Calculated properties

* magnesium manganese silicate (Imma): r2SCAN TDDFT absorption depth at 30.4 nm 22.8 nm, TDDFT absorption depth at 58.4 nm 6.4 nm, TDDFT reflectance at 30.4 nm 0.86 %, TDDFT reflectance at 58.4 nm 15.6 %
* LuY3S6 (P21/m): r2SCAN+rVV10 magnetic moment per atom 0.00 μ_B/atom
* Ni2Si on β-Ga2O3(001): r2SCAN with HSE06 band edges (remark: this method failed its lab check) Φ$_{Bn}$ 0.28 eV, Φ$_{Bp}$ 3.91 eV
* Ca$_3$Pd$_7$P$_4$ (C2/m): r2SCAN nearest-neighbour bond length d(Pd–P) 2.40 Å, nearest-neighbour bond length d(Ca–Pd) 2.92 Å, nearest-neighbour bond length d(Ca–P) 2.93 Å
* Hf$_3$Si$_2$ (P4/mbm): MS2 density of states N(E) averaged over approximately E$_F$ ± 0.4 eV 0.659 states/eV per atom
* TiNbAl (P6$_3$/mmc), (11$\bar{2}$0) surface plane, 9.2 Å film: SCAN+rVV10 vacuum work function 4.63 eV
* Bi$_4$V$_2$O$_{11}$ (P$\bar{1}$): r2SCAN shifted to the HSE06 gap refractive index at 589 nm in a direction 45° from the b axis 2.38, refractive index for 589 nm light polarised at an angle of 39° to the a-axis 2.45, principal refractive index at 589 nm (axis inclined 11° to c) 2.48
* D022 NbPd3 (I4/mmm), neutral Pd vacancy, site 2b at 0 0 0.5, Pd-rich: r2SCAN formation energy before geometry optimization 1.98 eV, change in total magnetic moment 0.0 Bohr magnetons
* Li$_{15}$(NH)$_7$(NH$_2$) (Pc): r2SCAN effective mass m$_n$* for electrons 9° away from [10$\bar{1}$] 0.59 mₑ, b-axis electron effective mass 0.62 mₑ, effective mass m$_n$* for electrons 9° away from [101] 0.66 mₑ
* Rb$_2$YBiS$_4$ (P2/m): r2SCAN+rVV10 ΔE$_{hull}$ 0.0 meV per atom, cohesive energy 4.17 eV/atom, density 4.48 g/cm3, SOC-corrected formation energy -1.515 eV/atom
* ZrPt$_3$Si$_2$ (P6/mmm), on the lattice of ZrCo3Si2: HSE06 density of states N(E) averaged over approximately E$_F$ ± 0.2 eV 0.324 states/eV per atom
* Ti$_2$O(0001)/cubic ZrO$_2$(110) interface: r2SCAN+rVV10 with HSE06 band edges (remark: this method failed a lab check: a barrier's change between two metals on one substrate) Φ$_{Bn}$ 0.58 eV, Φ$_{Bp}$ 4.41 eV
* AgVAsO$_6$ (C2/c): r2SCAN n(Ag 4d) per atom summed over filled states 9.4, band center ε_4d − E$_{VBM}$ of occupied Ag states -2.78 eV, n(V 3d) per atom summed over filled states 2.8, band center ε_3d − E$_{VBM}$ of occupied V states -3.97 eV, n(As 4s) per atom summed over filled states 0.6, band center ε_4s − E$_{VBM}$ of occupied As states -9.70 eV
* Cd$_2$Al$_3$GaTe$_8$ (C2): PET-OMAD-S (machine-learned potential) lowest ω$_{opt}$(Γ) (< 0 if imaginary) 35.02 cm⁻¹
* K$_4$Nb$_2$S$_{11}$ (Pca2$_1$): LDA length of lattice vector a 12.823 Å, length of lattice vector b 7.256 Å, c lattice constant 17.330 Å [observed: a = 13.107, b = 7.471, c = 17.966 Å (293 K, diffraction, on the paper's own axes)]
* Y$_3$Ir$_2$AuZn$_3$ (P$\bar{6}$2m): r2SCAN interband ε$_2$ at 3 eV 16, interband ε$_2$ at 5 eV 7.1
* Fe$_2$PaWO$_8$ (I$\bar{4}$m2): r2SCAN+U shifted to the HSE06 gap direct optical absorption onset E$_{onset}$ at 10 μm⁻¹ 3.01 eV
* Bi$_2$Se$_2$S (R3m), nitrogen incorporated on the sulfur sublattice ($\mathrm{N_{S}}$), in the growth that favours it most: r2SCAN+rVV10 with HSE06 band edges defect formation energy E^f for a mid-gap Fermi level 2.93 eV
* Ba$_3$Ta$_2$O$_8$ (R$\bar{3}$m), conduction electrons: HSE06 with spin–orbit coupling peak thermoelectric power factor per relaxation time at room temperature 2.7 ×10¹⁰ W/(m K² s), peak thermoelectric power factor per relaxation time at 600 K 7.6 ×10¹⁰ W/(m K² s), peak thermoelectric power factor per relaxation time at 900 K 14 ×10¹⁰ W/(m K² s)
* C$_{16}$H$_{36}$Cu$_2$F$_{12}$N$_6$O$_4$P$_2$ (P$\bar{1}$): r2SCAN+rVV10 cell volume per atom 8.7 A^3/atom
* EuOsRhB$_2$ (F222): r2SCAN average Bader charge of Eu 1.46 e, average Bader charge of Os -0.63 e, average Bader charge of Rh -0.51 e, average Bader charge of B -0.16 e
* NiTiTaO$_6$ (P4$_2$nm): r2SCAN+U absolute local spin moment on Ni including SOC 1.05 Bohr magnetons
* La$_3$Mn$_2$Sb$_3$O$_{14}$ (R$\bar{3}$m), gallium incorporated on the manganese sublattice ($\mathrm{Ga_{Mn}}$) (8-fold site), 1 in 4: PBEsol+DMFT largest long-lived d-shell local moment in the paramagnetic state 4.850 Bohr magnetons, largest instantaneous d-shell moment m$_{inst}$ 4.866 Bohr magnetons
* Hf6Pt7Al16 (Fm-3m): r2SCAN (remark: metallic, and in good metals electrons carry most of the heat) Pugh's ratio B/G 1.77, v$_l$ 5.24 km/s, speed of sound (transverse waves) 2.98 km/s, mean sound velocity v$_m$ 3.31 km/s, Debye temperature θ$_D$ 390 K, minimum lattice thermal conductivity κ$_{min}$ 0.98 W/(m K)
* CSi$_7$ (Pmm2): PBEsol bulk modulus K 106 GPa
* Cu$_3$AsSe$_2$S$_2$ (C2), conduction electrons: r2SCAN with spin–orbit coupling (remark: The undoped crystal's own electrons and holes change the coefficient by 10 μV/K or more up to 10²⁰ per cm³ at 300 K, up to 10²¹ at 600 K and up to 10²¹ at 900 K, and the second set's often at heavier doping and lower temperature too. Those values, of which some even have their sign reversed, hang on the overlap, and on giving electrons and holes the same relaxation time. r2SCAN can close a real gap. HSE06 gives these bands a gap of 0.21 eV) Seebeck coefficient S at T = 600 K and doping concentration 1e+18 cm⁻³ 43 uV/K, Seebeck coefficient S at T = 600 K and doping concentration 1e+19 cm⁻³ 42 uV/K, Seebeck coefficient S at T = 600 K and doping concentration 1e+20 cm⁻³ 35 uV/K, Seebeck coefficient S at T = 600 K and doping concentration 1e+21 cm⁻³ -36 uV/K
* Lu$_2$WO$_6$ (P2$_1$2$_1$2$_1$), nitrogen incorporated on the oxygen sublattice ($\mathrm{N_{O}}$), site 4a at 0.18 0.64 0.82, in the growth that favours it most: r2SCAN with HSE06 band edges (remark: further charges may be stable) formation energy at the VBM for charge state +3 -2.11 eV, formation energy at the VBM for charge state +2 -0.99 eV, formation energy at the VBM for charge state +1 0.74 eV, formation energy at the VBM for charge state 0 2.52 eV, formation energy at the VBM for charge state -1 4.68 eV
* Sc2GeSe (R-3m): r2SCAN CIE 1976 lightness 70, colour parameter a* 2, colour coordinate b* 3, chroma (C*$_{ab}$) 4
* Ti$_2$MnAg (P4/mmm): r2SCAN elastic stiffness C11 267 GPa, elastic stiffness C12 72.0 GPa, elastic stiffness C13 112 GPa, elastic stiffness C33 159 GPa, elastic stiffness C44 59.9 GPa, elastic stiffness C66 18.4 GPa
* hafnium tin carbide (R3m): r2SCAN Hf 5d partial density of states at the Fermi level per eV per Hf atom 0.47, Sn 5s partial density of states at the Fermi level per eV per Sn atom 0.019, Sn 5p partial density of states at the Fermi level per eV per Sn atom 0.20, C 2p partial density of states at the Fermi level per eV per C atom 0.050
* KNa$_4$(CN$_2$)$_2$(N$_3$) (C2/m), (110) surface plane: r2SCAN (remark: may be polar) γ$_{surf}$ 0.70 J/m²
* Pd$_2$ZrGa (Fm$\bar{3}$m), (111) surface plane, outermost layer half a layer of Ga, subsurface Pd: r2SCAN directionally averaged tensile surface stress 0.6 N/m